Calculated properties

film of Ca(111) [Fm$\bar{3}$m] on InSe(0001) [P6$_3$/mmc] by r²SCAN+rVV10 → shortest distance across the interface 2.82 Å, interface dipole barrier -2.50 eV
Cu$_6$ZnFe$_2$Sn$_3$S$_{12}$ [I$\bar{4}$] by r2SCAN → energy above the hull (EAH) 17 meV atom⁻¹, cohesive energy E$_c$ 3.81 eV/atom, crystal density 4.54 g/cm^3, ΔE$_f$ with SOC -0.504 eV/atom
film of Co$_2$MnSi(110) [Fm$\bar{3}$m] on NaCl(110) [Fm$\bar{3}$m] by r²SCAN+rVV10 → shortest distance across the interface 2.53 Å, interface dipole barrier 1.60 eV
magnesium scandium molybdenum oxide (MgScMoO$_4$) [Imma] by r²SCAN+U → constant-volume specific heat capacity at 298 K 0.574 J g⁻¹ K⁻¹
ordered SrSn$_{0.5}$Ge$_{0.5}$ [Amm2] by r2SCAN → ε$_2$ at 3 eV excluding the intraband (Drude) term 14, ε$_2$ at 5 eV excluding the intraband (Drude) term 5.2
SrBe3O4 [P-62c], electrons by r²SCAN+SOC → (PF/τ)_max (900 K, abs(S) ≥ 100 μV/K) 14 ×10¹⁰ W/(m K² s)
Zr5Ru4Rh [P4/mmm] by r2SCAN → optical dielectric constant (real part, 633 nm) 1.8, imaginary part of the dielectric function at 633 nm 19
Pd12CuB4 [Im-3, No. 204] by r2SCAN → ε$_2$ at 3 eV excluding the intraband (Drude) term 10, ε$_2$ at 5 eV excluding the intraband (Drude) term 8.1
copper zinc cobalt sulfide (CuZn$_2$CoS$_4$) [I$\bar{4}$2m] by r2SCAN → total magnetic moment per atom 0.25 Bohr magnetons per atom
intermetallic La$_3$IrPd$_2$Sn$_3$ [P$\bar{6}$2m] by r2SCAN → electric field gradient V$_{zz}$ at La 6.98 ×10²¹ V/m², abs(C$_Q$) for La 34.8 MHz, highest-frequency La NQR line 7.43 MHz, electric field gradient V$_{zz}$ at Pd 20.1 ×10²¹ V/m², EFG asymmetry (Pd) 0.00
intermetallic ZrPdAuGa [F$\bar{4}$3m] by r2SCAN → free-carrier plasma frequency 5.10 eV, RMS Fermi velocity 6.69 ×10⁵ m/s, electrical resistivity times electron MFP 13.0 ×10⁻¹⁶ Ω m²
Nb$_2$Se/AlSb(001) Schottky junction by r2SCAN → interface energy per unit area 0.52 J/m2
intermetallic TcPd [P$\bar{6}$m2] by r2SCAN → ΔH$_f$ 0.12 eV/atom
potassium thallium indium bromide (K$_3$Tl$_4$InBr$_8$) [R$\bar{3}$m] by HSE06 → calculated band gap including spin-orbit coupling 2.34 eV
ScSi$_4$B$_{18}$C [C2/m] by r2SCAN → occupation n_3d per Sc atom 1.6, mean energy of the filled scandium 3d states measured from the valence band edge -3.12 eV, occupation n_3p per Si atom 2.7, mean energy of the filled silicon 3p states measured from the valence band edge -3.12 eV, occupation n_2p per B atom 2.4, mean energy of the filled boron 2p states measured from the valence band edge -4.88 eV
potassium radium iridium oxide (K$_2$RaIrO$_4$) [I$\bar{4}$m2] by r²SCAN shifted to the HSE06 gap → calculated excess of the optical onset over the energy gap 0.07 eV, direct absorption edge (α = 10 μm⁻¹) 2.91 eV, absorption coefficient at 589 nm from direct transitions 0.00 per μm, limiting efficiency of a 0.5-micrometre-thick solar cell based on the direct absorption spectrum 11.3 %
intermetallic Pd$_5$In$_6$ [Immm] by r2SCAN → ε$_2$ at 3 eV excluding the intraband (Drude) term 9.6, ε$_2$ at 5 eV excluding the intraband (Drude) term 7.2
Cr [Im-3m] by PBEsol → volume 11.2 Å³ per atom; vs measured: volume = 11.99 Å³/atom (diffraction)
ordered BeSnAs$_{0.5}$P$_{1.5}$ [C2] by r2SCAN → average on-site force constant of Be 127 N/m, average on-site force constant of Sn 194 N/m, average on-site force constant of As 173 N/m, average on-site force constant of P 180 N/m
zirconium platinum phosphide (Zr$_2$PtP) [P2$_1$/m] by r2SCAN → Zr 4d projected DOS at the Fermi level (states/eV per Zr atom) 0.63, Pt 5d projected DOS at the Fermi level (states/eV per Pt atom) 0.16, P 3p projected DOS at the Fermi level (states/eV per P atom) 0.082
intermetallic Ca$_4$PdZn$_3$ [Pmm2] by r2SCAN → ΔH$_f$ -0.39 eV/atom
barium palladium arsenide (Ba$_4$Pd$_5$As$_5$) [Cmcm] by r2SCAN → nearest-neighbour bond length d(Pd–As) 2.50 Å, nearest-neighbour bond length d(Ba–Pd) 3.38 Å
Cu4VO4 [C2/m] by r²SCAN+U → total magnetic moment per atom 0.00 Bohr magnetons per atom
film of LiGa(111) [Fd$\bar{3}$m] on Sm$_2$O$_2$S(0001) [P$\bar{3}$m1] by r²SCAN+rVV10 → shortest distance across the interface 1.81 Å, interface dipole barrier 0.634 eV